DFT results

Formula & Space group & System & Functional & Result & experimental value \\
\hline
Ba2Ta6O15(SeO3)2 & C2/m & at 300 K & r²SCAN & frequency at 50% cumulative lattice thermal conductivity for 100 nm grains 60 cm^-1; frequency at 90% cumulative lattice thermal conductivity for 100 nm grains 307 cm^-1 & - \\
HoPdGa₂ & Cmcm & - & r²SCAN & gallium 4p occupation number per atom 2.2; gallium 4p band centre (filled states only, Fermi level at zero) -2.92 eV & - \\
YPt₄ZnAl₂ & R-3m & - & r²SCAN & ρλ figure of merit along the worst transport axis 34.3 ×10⁻¹⁶ Ω m² & - \\
ScInS₃ & Cmc2₁ & - & r2SCAN+rVV10 & formation enthalpy -1.44 eV/atom & - \\
vulcanite CuTe & Pmmn & - & optB88-vdW & formation enthalpy -0.04 eV/atom & formation enthalpy -23.19 kJ/mol, or -0.1202 eV/atom (powder, 298 K, high-speed emf) \\
MgAlGaSnAs₄ & I-4 & at 1 GPa & MACE-MPA-0 (machine-learned potential) & frequency of the lowest Γ-point optical mode (negative values denote imaginary frequencies) 70.68 cm^-1 & - \\
Ruddlesden-Popper Ba2SnO4 & I4/mmm & Cd substituting for Sn, 1 in 5 & r²SCAN & a 4.178 Å; lattice parameter c 13.32 Å; average of the 6 shortest interatomic distances from the doping site 2.174 Å; relative variation of the volume per atom 0.975 % & - \\
Rb3Pb2PaO6 & P-3m1 & - & r²SCAN & hole effective mass mh* in the (001) plane 2.3 m_0; mh* (∥ c) 1.4 m_0 & - \\